DFT results

| Crystal | Space group | System | lab value | Functional | Remark | Result |
|---|---|---|---|---|---|---|
| InSbSi2Te6 | R3 | - | - | r2SCAN+rVV10 | - | calculated band-gap energy 0.70 eV |
| Mo2RuCu | P4mm | - | - | r2SCAN+D3(BJ) | - | average DOS within approximately ±0.2 eV of the Fermi level 0.930 states/eV per atom; ⟨vF⟩ 2.738 10⁵ m/s |
| zinc-blende CdS | F-43m, #216 | (111) in-plane biaxial strain of -2.25% | unstrained CdS (F-43m): a = 5.832 Å (X-ray diffraction); unstrained CdS (cubic, F-43m): density = 4.82 g/cm³ | DFT-PBEsol | - | lattice parameter a 5.788 angstrom; density ρ 4.955 g/cc; nearest-neighbor distance averaged over all atoms 2.506 angstrom; minimum distance from Cd to its nearest neighbors 2.506 angstrom; maximum first-shell bond length around cadmium 2.511 angstrom; strain component in the direction normal to (111) 2.048 % |
| antifluorite Li2S | Fm-3m, #225 | (111) in-plane biaxial strain of +2.4% | - | GW (G₀W₀@PBE) | - | calculated band-gap energy 4.94 eV |
| AgAlS2 | P3m1, #156 | +1.5% strain along the [0001] axis, no transverse cell relaxation | - | MACE-MPA-0 (machine-learned potential) | - | strain energy 2.031 meV/atom; uniaxial stress σ (positive in tension) 2.264 GPa |
| Li4Nb3Mn3Te2O16 | Cm | - | - | DFT-PBE | not the ground state | largest local magnetic moment (spin contribution) 3.978 μB |
| MnNb2O6 | R3, #146 | - | - | DFT-PBE | - | net magnetization 0.00 μB/atom |
| MgZn5O6 | R3 | -1% biaxial strain in the (0001) plane | - | rigid-ion Morse (force field) | - | V/N 11.6 Å^3/atom |
| MoO3 | R3c, #161 | - | MoO3 (orthorhombic alpha, Pnma): highest zone-centre phonon = 994 cm⁻¹ (powder, micro-Raman) | DFT-r2SCAN | without LO-TO splitting | ω_max(Γ) 1021 cm-1 |
| Nb4AlSn2Si | I4/mcm, #140 | - | - | DFT-r2SCAN | - | net magnetization 0.00 μB/atom |
| Ta2O5 | Cmmm, #65 | under uniaxial strain of +1% in the [010] direction | unstrained Ta2O5 (Amm2): band gap = 4.0 eV (powder, diffuse reflectance) | r2SCAN+rVV10 | - | calculated Eg^dir 3.272 eV |
| D019 Fe3Ge | P6_3/mmc, #194 | - | volume = 12.21 Å³/atom (diffraction) | DFT-r2SCAN | - | V/N 12.3 Å^3/atom |
| Ge2ON2 | Cmc2_1, #36 | - | - | r2SCANh | - | calculated smallest valence-to-conduction band separation at the same k-point 4.42 eV; density ρ 4.58 g/cc; energy above the lowest-energy combination of other phases 4 meV/atom |
| RuIrB4 | Pmm2 | - | - | linear response in r2SCAN | - | electron-phonon coupling constant λ (r2SCAN) 2.76 |
| NaH2SeI | Pmma, #51 | - | - | r2SCAN+rVV10 | - | calculated smallest valence-to-conduction band separation at the same k-point 4.08 eV |
| K2TeO4 | Fd-3m, #227 | - | K2TeO4 (Pnma): volume = 18.52 Å³/atom (diffraction) | DFT-r2SCAN | - | V/N 17.9 Å^3/atom |
| Pd4Se3S5 | R3, #146 | - | - | PET-OMat-S (machine-learned potential) | - | Debye temperature ΘD from the average sound velocity 176.5 K |
| wurtzite BeO | P63mc | at 20 GPa | BeO (P63mc) at ambient pressure: volume = 6.90 Å³/atom (diffraction) | DFT (LDA) | - | V/N 6.2 Å^3/atom |
| B2 CoGa | - | - | - | DFT-PBEsol | - | electrical resistivity at 300 K 7.5 μΩ cm |
| Rb2SrCl4 | I4/mmm, #139 | - | - | DFT-HSE06 | - | calculated band-gap energy 5.94 eV |
| BeCdZnTe3 | P3m1, #156 | - | - | PBEsol+D3(BJ) | - | me* 0.11 m_0 |
| Mg2InGa | Fm-3m, #225 | - | - | DFT-r2SCAN | - | net magnetization 0.00 μB/atom |
| La2Cr2O3Se2 | I4/mmm | - | - | DFT-r2SCAN | - | formation energy from the elements -2.46 eV/atom |
| TiCuAl | I4mm, #107 | - | - | DFT-PBEsol | - | C13 110.9 GPa; C33 183.7 GPa; C44 111.8 GPa; Drude plasma energy ħω_p averaged over directions 3.784 eV; basal-plane Drude plasma energy ħω_p 3.568 eV; bare c-axis plasma frequency ωp,c 4.182 eV |